Formula, Space group, Method, Result, measured
C18H14O, P2_1, r2SCAN+rVV10 shifted to the HSE06 gap, refractive index at 589 nm normal to the ab plane 1.85; index of refraction for b-polarized light (589 nm) 1.95; na(589 nm) 2.05, -
wolframite-type indium orthovanadate, -, r2SCAN shifted to the HSE06 gap, index of refraction for b-polarized light (589 nm) 2.44; refractive index at 589 nm normal to the ab plane 2.57; na(589 nm) 2.68, -
Cs2UBr6Cl, R-3, r2SCAN+U shifted to the HSE06 gap, n⊥c (λ = 589 nm) 0.91; refractive index n in the crystallographic c direction at λ = 589 nm 1.37, -
RbBiSiS4, P2_1/c, r2SCAN shifted to the HSE06 gap + spin-orbit coupling, principal refractive index at 589 nm (axis nearly normal to the ab plane) 2.67; index of refraction for b-polarized light (589 nm) 2.91; refractive index at 589 nm in a direction 9° from the a axis 2.97, -
BSeF, P21/m, r2SCAN+rVV10 shifted to the HSE06 gap, refractive index at 589 nm in a direction 23° from the a axis 1.84; n at 589 nm along the indicatrix axis 46° from the crystallographic c axis 2.11; index of refraction for b-polarized light (589 nm) 2.34, -
BaTiS3, P21/m, r2SCAN+rVV10 shifted to the HSE06 gap, principal refractive index at 589 nm (axis nearly normal to the ab plane) 2.74; refractive index at 589 nm in a direction 5° from the a axis 2.88; index of refraction for b-polarized light (589 nm) 3.97, "BaTiS3 (P63/mmc): refractive index = 2.61 (in the basal plane, polarised FTIR with ellipsometry)"
CaPdF4, I4/mcm, r2SCAN shifted to the HSE06 gap, n⊥c (λ = 589 nm) 1.62; refractive index n in the crystallographic c direction at λ = 589 nm 1.69, -
BaSrBiNbO6, P222, r2SCAN shifted to the HSE06 gap, na(589 nm) 2.33; index of refraction for b-polarized light (589 nm) 2.29; refractive index n in the crystallographic c direction at λ = 589 nm 2.32, -